r2SCAN+rVV10 gives SOCl2 (sulfurous dichloride) [No. 14] a 11 component of the elastic stiffness tensor in Voigt notation of 18.8 GPa, a 12 component of the elastic stiffness tensor in Voigt notation of 6.3 GPa, a 13 component of the elastic stiffness tensor in Voigt notation of 3.1 GPa, a 22 component of the elastic stiffness tensor in Voigt notation of 20.1 GPa, a 23 component of the elastic stiffness tensor in Voigt notation of 5.4 GPa and a 33 component of the elastic stiffness tensor in Voigt notation of 18.4 GPa. r2SCAN+rVV10 predicts that PdBr2 [C2/c] has a bulk modulus B_0 of 16 GPa. DFT-r2SCAN predicts that LaCo3Ga2 [No. 191] has an optical dielectric constant (real part, 633 nm) of -0.96 and an imaginary part of the dielectric constant at a wavelength of 633 nm of 22. DFT-r2SCAN predicts that Sc2MgAu2 [No. 127] has a Sc-3d N(E_F) per eV per Sc atom of 1.23 and an Au-5d N(E_F) per eV per Au atom of 0.068. r2SCAN+rVV10 gives AgZnGaTe3 [No. 8] a vibrational free energy at 50 K of 21 meV/atom, a vibrational free energy at 100 K of 13 meV/atom, a vibrational free energy at 200 K of -15 meV/atom, a vibrational free energy at 298 K of -55 meV/atom, a vibrational free energy at 600 K of -221 meV/atom and a vibrational free energy at 1000 K of -500 meV/atom. DFT-r2SCAN predicts that CaBi6V4O20 [No. 2] (remark: has imaginary modes; without LO-TO splitting) has an ω_max(Γ) of 868 cm⁻¹. r2SCAN+rVV10 with HSE06 band edges gives Tb on Ag's site in AgMgGaSe3 [Cm] (in the growth that favours it most) (remark: further charges may be stable) an energy of defect formation with the Fermi level at the gap centre of 2.26 eV. DFT-r2SCAN gives ScZn8 [No. 139] a N(E_F) of 0.31 per eV per atom. DFT-r2SCAN gives monoclinic potassium holmium tungstate an EFG tensor eigenvalue V_zz for K of 0.80 ×10²¹ V/m², a K quadrupolar asymmetry parameter η_Q of 0.03, a magnitude of the K quadrupole coupling constant of 1.16 MHz, a highest nuclear quadrupole resonance frequency of potassium of 0.582 MHz, an EFG tensor eigenvalue V_zz for W of 30.2 ×10²¹ V/m² and a W quadrupolar asymmetry parameter η_Q of 0.81. DFT-r2SCAN predicts that ScHf2CuAu2Zn3 [No. 38] has a NN Cu–Zn separation of 2.49 angstrom, a NN Au–Zn separation of 2.72 angstrom, a NN Hf–Au separation of 2.80 angstrom and a NN Sc–Au separation of 2.81 angstrom. DFT-PBEsol predicts that wolframite-type nickel(II) tungstate (90° spin spiral) has a calculated band gap E_g of 0.70 eV. Measurements on NiWO4 (monoclinic wolframite, P2/c) find a band gap of 3.0 eV (powder, 300 K, optical absorption). DFT-r2SCAN gives Ag2InBS4 [I-4] (at 300 K) a heat-carrier mean free path (median) of 3.7 nm, a median speed of heat-carrying phonons of 1.3 km/s and a median lifetime of heat-carrying phonons of 3.5 ps.